Compound, Symmetry, System, Theory, Remark, Highest zone-center phonon frequency [cm⁻¹], observed
ReInAl2, "I4/mmm, tetragonal", on the lattice of MnInAl2, r2SCAN, without LO-TO splitting, 304, -
LaRuRh, "Imma, orthorhombic", -, PBEsol, without LO-TO splitting, 260, -
calcium thioaluminate, "I422, tetragonal", -, MACE-MPA-0 (machine-learned potential), without LO-TO splitting, 497, -
Y2CN2O2, "P63/mmc, hexagonal", +1.5% uniaxial strain along [0001], r2SCAN, without LO-TO splitting, 2219, -
CaBi2O4, "C2/c, monoclinic", -, r2SCANh, without LO-TO splitting, 667, -
ZrAg2, I4/mmm, -, HSE06, without LO-TO splitting, 187, -
ordered Si0.4375Ge0.5625, "P3m1, trigonal", -, PBEsol, without LO-TO splitting, 476, -
SrYF5, "P-1, triclinic", -, PBEsol, without LO-TO splitting, 463, -
hexagonal-diamond germanium, -, -1% uniaxial strain along [1-100], optB88-vdW, without LO-TO splitting, 276, "unstrained Ge (4-layer polytype, P63/mmc): highest zone-centre phonon 299 cm⁻¹ (powder, Raman)"
Mg2Zn4S5Se, "Pmm2, orthorhombic", -, PBEsol, without LO-TO splitting, 324, -
PbLaNaSeTe2, "Cmcm, orthorhombic", -, HSE06, without LO-TO splitting, 233, -
BeCu2GeTe4, "I-42m, tetragonal", -, PBEsol, without LO-TO splitting, 467, -